PET-MAD-S 1.6 (machine-learned potential) run on diamond cubic silicon (space group Fd-3m), at 4.5 GPa finished: mean lattice thermal conductivity at 300 K = 169.5 W/(m K), mean lattice thermal conductivity at 300 K with a single isotope of each element = 179.3 W/(m K); vs observed: Si (diamond cubic, Fd-3m) at ambient pressure: thermal conductivity 150 W/(m K) (300 K)
AM05 run on titanium dioxide(B) (space group C2/m), +2.4% uniaxial strain parallel to [001] finished: hole mass (harmonic mean over directions) = 3.193 m_e, energy relative to the unstrained cell = 4.043 meV/atom, uniaxial stress, positive in tension = 4.431 GPa; vs observed: unstrained TiO2 (anatase, I41/amd): hole mass 0.8 m_e (298 K)
PBEsol run on sphalerite-type cadmium telluride, at 8 GPa finished: volume = 29.5 Å³/atom; vs observed: CdTe (F-43m) at ambient pressure: volume 34.01 Å³/atom (diffraction)
PBEsol, with the gap widened to HSE06's run on thallium samarium selenide (TlSmSe2) (space group R-3m), carriers: both (remark: 4f levels left out) finished: electronic permittivity with the gap widened to HSE06's = 7.6, static permittivity with the gap widened to HSE06's = 25.7
PBEsol run on platinum dialuminide, slab model of the (110) surface, ca. 8 Å thick finished: density of states within about 0.2 eV of the Fermi level = 0.436 states/eV per atom
r²SCAN run on palladium gold silver antimonide (PdAuAgSb) (space group R-3m), at 5 GPa finished: density of states within about 0.2 eV of the Fermi level = 0.298 states/eV per atom
PBEsol run on Nb3Au5 (space group Im-3m) finished: density of states within about 0.4 eV of the Fermi level = 1.191 states/eV per atom, highest zone-centre vibration of the computed cell = 171.7 cm⁻¹
PBE run on calcium germanide (Ca9Ge) (space group Cmcm) finished: energy of formation = -0.14 eV/atom
r²SCAN, from the elastic constants run on barium cadmium tin telluride (BaCdSnTe4) (space group I-4) finished: longitudinal sound speed of a polycrystal = 2.53 km/s, shear sound speed of a polycrystal = 1.43 km/s, Debye temperature from the elastic constants = 138 K
r²SCAN+rVV10 run on mercury selenide (space group I4/m) finished: density = 7.45 g/cm³, energy above competing phases = 99 meV/atom, cohesive energy = 1.88 eV/atom; vs observed: HgSe (F-43m): cohesive energy 1.82 eV per atom (298 K); HgSe (tiemannite, F-43m): density 8.266 g/cm³
r²SCAN+rVV10 run on NaAgIn2Te4 (space group I-4) finished: energy of formation = -0.50 eV/atom
r²SCAN run on lanthanum yttrium iridium boride (LaY2Ir7B2) (space group R-3m) finished: density = 14.57 g/cm³, cohesive energy = 6.96 eV/atom, states at Fermi level = 0.751 per eV per atom
r²SCAN+rVV10 run on niobium dioxide bromide (space group Pnma) finished: density = 4.92 g/cm³, energy above competing phases = -11 meV/atom, cohesive energy = 5.86 eV/atom
r²SCAN run on mercury cadmium selenide (HgCd3Se4) (space group C2/m) finished: electronic permittivity = 7.79
PBEsol+DMFT at 600 K with a fixed double counting run on lanthanum manganese silicide (LaMn2Si2) (space group I4/mmm), double counting: fixed, kelvin: 600 finished: magnetic ions' share of the states at the poorer edge of the gap by DMFT, taken as 0 if there is no gap or a wide band sets it = 0.0 %
HSE06 run on tetragonal cesium pertechnetate finished: band gap by HSE06 = 5.02 eV